First-principles data

LDA predicts that Na2O (Fd-3m) (-1% biaxial strain in the (111) plane) has a calculated bandgap of 1.2 eV.
PBEsol gives TiFeCoSi (P4222) a calculated bandgap of 0.0 eV.
HSE06 gives La2Ru2Zn (Immm) a calculated bandgap of 0.0 eV.
HSE06 gives Mg$_2$Ru$_2$O$_7$ (I4$_1$22) a calculated bandgap of 1.6 eV.
QSGW with the vertex gives rubidium tetrachloroaurate (C2/c) (at the r2SCAN+rVV10 geometry) a calculated bandgap of 4.8 eV. In experiments on it, the optical gap is 2.37 eV (layered ABX4 type, monoclinic, powder absorption spectroscopy).
r2SCAN predicts that Cs$_2$MgC$_2$O$_6$ (R$\bar{3}$m) (remark: doubtful: it relaxed to a cell whose proportions differ from the given one's by over 8%) has a calculated bandgap of 4.5 eV.
HSE06 predicts that C$_{12}$H$_{13}$NO$_3$RuSi (P$\bar{1}$) has a calculated bandgap of 3.5 eV.
DD-RSH-CAM with spin-orbit coupling predicts that Bi2Si2O7 (Aea2) has a calculated bandgap of 5.4 eV.
HSE06 predicts that Ti$_4$Pt$_4$In$_2$BiSb (I$\bar{4}$) has a calculated bandgap of 1.2 eV.
PBEsol gives YGa$_3$ (Pm$\bar{3}$m) (-3% equibiaxial strain in (001), other strain components zero) a calculated bandgap of 0.0 eV.
HSE06+D3 gives CdIn$_4$As$_4$Se (R3m) a calculated bandgap of 0.6 eV.
evGW0@r2SCAN gives SrMnSeO$_6$ (P312) a calculated bandgap of 3.5 eV.
HSE06 gives Cs3KAg2As2 (Pm) a calculated bandgap of 1.6 eV.
r2SCANh predicts that LaBi$_{17}$Sc$_6$O$_{36}$ (P1) has a calculated bandgap of 3.5 eV.
HSE06 predicts that PdP2O6 (C2/c) has a calculated bandgap of 3.9 eV.
r2SCAN gives Pd15InSn4 (P4/mmm) a calculated bandgap of 0.0 eV.
HSE06 predicts that Ca$_2$LaTaO$_6$ (Pc) has a calculated bandgap of 5.8 eV.
HSE06 predicts that the (110) facet of Co$_3$CuAl$_4$ (P2/m) (6.9-Å-thick slab) has a calculated bandgap of 0.0 eV.
HSE06 gives Sr$_3$Mn$_2$PuO$_9$ (C2/m) a calculated bandgap of 1.4 eV.
LDA gives FeIn3 (P42/mnm) (on the lattice of RuIn3) a calculated bandgap of 0.0 eV.
r2SCAN gives iridium ((111) in-plane biaxial strain of +1.6%) a calculated bandgap of 0.0 eV. Measurements on unstrained Ir (fcc, Fm-3m) find a band gap of 0 eV (a metal, no gap).
HSE06 predicts that fluorite calcium fluoride has a calculated bandgap of 9.4 eV. Experimentally, it has a band gap of 12.6 eV.
evGW@r2SCAN predicts that ordered As$_2$Se$_{1.5}$Te$_{1.5}$ (Cm) ((100) in-plane biaxial strain of -3%) has a calculated bandgap of 0.7 eV. In the lab, unstrained As2Se1.5Te1.5 (alloy, amorphous) shows an optical gap of 0.94 eV (optical absorption edge).
HSE06 gives CsAg2HgF8 (P-1) a calculated bandgap of 0.0 eV.
HSE06 gives FeAt2 (Ibam) a calculated bandgap of 1.8 eV.
LDA predicts that CrIBr$_2$ (C2) (spin-polarized, FM) has a calculated bandgap of 0.9 eV.
HSE06 predicts that Ag$_3$CrTi$_3$S$_8$ (R$\bar{3}$m) has a calculated bandgap of 0.6 eV.
HSE06 predicts that Mg$_2$GaSbO$_6$ (R3) has a calculated bandgap of 4.5 eV.
HSE06 predicts that AgBeAuO$_4$ (Cmme) has a calculated bandgap of 1.5 eV.
r2SCAN+rVV10 predicts that CoTeSe (P3m1) has a calculated bandgap of 0.0 eV.
LDA gives ordered ScZrSe$_{0.5}$S$_{2.5}$ (Pm) a calculated bandgap of 0.0 eV.
r2SCAN gives LaMgGeH (P4/nmm) a calculated bandgap of 0.0 eV.